Computed values

Q: What does PBEsol give for AuKTe (P6_3/mmc, no. 194)?
A: The lowest optical phonon at the zone centre (negative if imaginary) is 29.15 cm⁻¹, the mean linear thermal expansion coefficient at 300 K is 26.43 10⁻⁶/K, the thermal expansion coefficient across the c axis at 300 K is 9.160 10⁻⁶/K, the thermal expansion coefficient along the c axis at 300 K is 60.96 10⁻⁶/K, the mean Grüneisen parameter at 300 K is 1.419 and the heat capacity at constant pressure at 300 K is 75.96 J/(mol K).

Task: estimate the PBEsol result for scheelite-type WBaO4 (C2/c before relaxation).
Answer: lowest optical phonon at the zone centre (negative if imaginary) 58.27 cm⁻¹, mean linear thermal expansion coefficient at 300 K 12.04 10⁻⁶/K, mean Grüneisen parameter at 300 K 1.146, heat capacity at constant pressure at 300 K 118.26 J/(mol K) and entropy at 298.15 K 156.30 J/(mol K)
Experimentally, it has a linear thermal expansion coefficient of 35.11 10⁻⁶/K (single crystal, along c, 303.15 to 1423.15 K, dilatometry), a heat capacity of 133.8 J/(mol K) (298 K) and a standard entropy of 152 J/(mol K) (tetragonal).

Task: estimate the PBEsol result for TaSi (P2_13, no. 198).
Answer: lowest optical phonon at the zone centre (negative if imaginary) 115.4 cm⁻¹, mean linear thermal expansion coefficient at 300 K 5.804 10⁻⁶/K, mean Grüneisen parameter at 300 K 1.489, heat capacity at constant pressure at 300 K 45.52 J/(mol K) and entropy at 298.15 K 55.92 J/(mol K)

Q: What does PBEsol give for GaBaAs (P3m1, no. 156)?
A: The lowest optical phonon at the zone centre (negative if imaginary) is 108.6 cm⁻¹, the mean linear thermal expansion coefficient at 300 K is 16.21 10⁻⁶/K, the mean Grüneisen parameter at 300 K is 1.414, the heat capacity at constant pressure at 300 K is 74.25 J/(mol K) and the entropy at 298.15 K is 127.83 J/(mol K).

Task: estimate the PET-OMAD-S (machine-learned potential) result for CuSiPS (R3m).
Answer: lowest optical phonon at the zone centre (negative if imaginary) 85.17 cm⁻¹, mean linear thermal expansion coefficient at 300 K 6.037 10⁻⁶/K, thermal expansion coefficient across the c axis at 300 K 6.957 10⁻⁶/K, thermal expansion coefficient along the c axis at 300 K 4.198 10⁻⁶/K, mean Grüneisen parameter at 300 K 0.863 and heat capacity at constant pressure at 300 K 85.32 J/(mol K)

Q: What does r2SCAN give for Al2SiS (I-42d, no. 122)?
A: The lowest optical phonon at the zone centre (negative if imaginary) is 128.6 cm⁻¹, the mean linear thermal expansion coefficient at 300 K is 4.805 10⁻⁶/K, the mean Grüneisen parameter at 300 K is 0.637, the heat capacity at constant pressure at 300 K is 84.76 J/(mol K) and the entropy at 298.15 K is 92.08 J/(mol K).

Task: estimate the r2SCAN result for Y2SSe2 (Immm).
Answer: lowest optical phonon at the zone centre (negative if imaginary) 92.88 cm⁻¹, mean linear thermal expansion coefficient at 300 K 9.044 10⁻⁶/K, mean Grüneisen parameter at 300 K 0.894, heat capacity at constant pressure at 300 K 119.25 J/(mol K) and entropy at 298.15 K 177.65 J/(mol K)

Q: What does PBEsol give for AlCdSbSe (R3m, no. 160)?
A: The lowest optical phonon at the zone centre (negative if imaginary) is 41.27 cm⁻¹, the mean linear thermal expansion coefficient at 300 K is 5.569 10⁻⁶/K, the mean Grüneisen parameter at 300 K is 0.640, the heat capacity at constant pressure at 300 K is 93.80 J/(mol K) and the entropy at 298.15 K is 151.20 J/(mol K).